Calculated properties

At the HSE06 + spin-orbit coupling level, electron transport in orthorhombic GaNaK2P2 in #72 shows a highest power factor over relaxation time (300 K) of 21 ×10¹⁰ W/(m K² s), a highest power factor over relaxation time (600 K) of 49 ×10¹⁰ W/(m K² s) and a highest power factor over relaxation time (900 K) of 68 ×10¹⁰ W/(m K² s). At the MACE-MPA-0 (machine-learned potential) level, a neutral Li interstitial in EuCl2 in Pnma (24-atom cell, Eu-rich) shows a defect formation energy of 0.19 eV. According to r2SCAN, tetragonal Ir2TaTiSr in #119 has a mean Bader basin volume (Sr) of 17.7 Å³, a mean Bader basin volume (Ti) of 11.0 Å³, a mean Bader basin volume (Ta) of 16.6 Å³ and a mean Bader basin volume (Ir) of 29.1 Å³. According to r2SCAN, Y2MgRh2 in C2/c has an interband ε2 (3 eV) of 16 and an interband ε2 (5 eV) of 6.4. According to r2SCAN, hexagonal OsK3N3 in #176 has a net moment of 0.00 μB per atom. According to r2SCAN, tetragonal AlZnIr2Ni2Hf2 in #115 has a states at Fermi level with spin-orbit coupling of 0.47 per eV per atom and a cohesive energy with spin-orbit coupling of 5.60 eV/atom. At the r2SCAN level, hexagonal Cd2Dy in #191 shows a mean energy of a set of vacancies of 1.39 eV. According to r²SCAN+rVV10, monoclinic SnAcKS3 in #11 has an energy above hull of 84 meV/atom, a cohesive energy of 4.47 eV/atom, a density of 4.14 g/cm³ and a formation energy with spin-orbit coupling of -1.551 eV/atom. Experimentally, CaSe (Fm-3m) has a static permittivity of 7.8. According to r²SCAN+D4, rock-salt CaSe in Fm-3m has a static permittivity of 10.9. According to r²SCAN + spin-orbit coupling, trigonal YSrIO6 in #163 has a r2SCAN gap with the coupling of 3.42 eV. According to r²SCAN+rVV10, Rb3Ca2PaTe6 in C2/m has an energy above hull of 0.0 meV/atom, a cohesive energy of 3.89 eV/atom, a density of 4.88 g/cm³ and a formation energy with spin-orbit coupling of -1.490 eV/atom. At the r²SCAN+rVV10 shifted to the HSE06 gap level, trigonal LiKIBr in #156 shows an onset of direct absorption at 1 per μm of 5.42 eV, a calculated onset above band gap of 0.02 eV, an onset of direct absorption at 10 per μm of 6.08 eV, a direct absorption at 589 nm of 0.00 per μm and an efficiency of an ideal solar cell 0.5 μm thick by direct absorption of 0.0 %. As measured, unstrained Cu3As2O8 (P21/c) has a volume of 11.37 Å³/atom (diffraction). According to PET-OMat-S (machine-learned potential), triclinic Cu3As2O8 in #2 (-2.25% uniaxial strain along [100]) (remark: not the ground state) has a volume of 12.7 Å³ per atom. According to r2SCAN, tetragonal InTaIr2 in #123 has an electrons per atom (filled shells, Ir 5d) of 8.0, a band centre from the Fermi level (filled shells, Ir 5d) of -3.21 eV, an electrons per atom (filled shells, Ta 5d) of 3.8, a band centre from the Fermi level (filled shells, Ta 5d) of -3.35 eV, an electrons per atom (filled shells, In 5s) of 1.0 and a band centre from the Fermi level (filled shells, In 5s) of -7.20 eV. According to SCAN+rVV10, tetragonal Fe2NbV3 in #123 (remark: doubtful) has a net moment of 0.05 μB per atom. According to r²SCAN+U, tetragonal CeCa2NaO4 in #139 has a mean electron mass of 0.76 electron masses. At the r2SCAN level, tetragonal Au4SrGe3 in #123 shows a unscreened plasma energy of free electrons of 5.38 eV, a least unscreened plasma energy over polarisations of 4.42 eV, a lowest plasmon of 12.82 eV, a plasmonic quality −ε1/ε2 at 633 nm of 0.04, a sunlight absorbed by an opaque piece of 39 % and a daylight through a 10 nm film of 25 %. According to r2SCAN, tetragonal Co2HfPa in #139 has a largest atomic moment of 1.39 μB, a magnetisation of 0.00 T, a size of the spin polarisation at Fermi level of 0.00 % and a lead of parallel spins over the best other order of -15 meV per magnetic atom. At the LDA level, cubic Fe2BeSi in #225 shows a density of states within about 0.2 eV of the Fermi level of 1.081 states/eV per atom, a mean Fermi velocity of 3.383 10⁵ m/s and a largest spin moment on one atom of 0.000 μB. According to PBEsol, rhombohedral ordered Cd0.6Zn0.4S in #160 (remark: without LO-TO splitting) has a top optical phonon of 332 cm⁻¹. Experiment gives CrN2 (P63/mmc) a bulk modulus of 286 GPa (in situ high-pressure X-ray diffraction). According to PET-OMat-S (machine-learned potential), CrN2 in P63/mmc has a bulk modulus of 341 GPa. According to HSE06, monoclinic IrYO4 in #14 has an electron mass in the lightest direction of 1.7 m_e, an electron mass in the heaviest direction of 41 m_e, an electron density of states mass of 6.8 m_e, an effective density of conduction states at 300 K of 4.5e+20 per cm³, a hole mass of 3.1 m_e and a hole mass in the lightest direction of 2.2 m_e. According to r2SCAN, lithium-site cobalt (8-fold site) in cubic Li9NS3 in #221 (1 in 36) has a net spin moment of the cell of 2 μB and a largest spin moment on one atom of 1.747 μB. At the r²SCAN + spin-orbit coupling level, holes in the valence band of hexagonal CuLa3SiSe7 in #173 shows a highest power factor over relaxation time (300 K) of 5.6 ×10¹⁰ W/(m K² s), a highest power factor over relaxation time (600 K) of 9.8 ×10¹⁰ W/(m K² s) and a highest power factor over relaxation time (900 K) of 11 ×10¹⁰ W/(m K² s).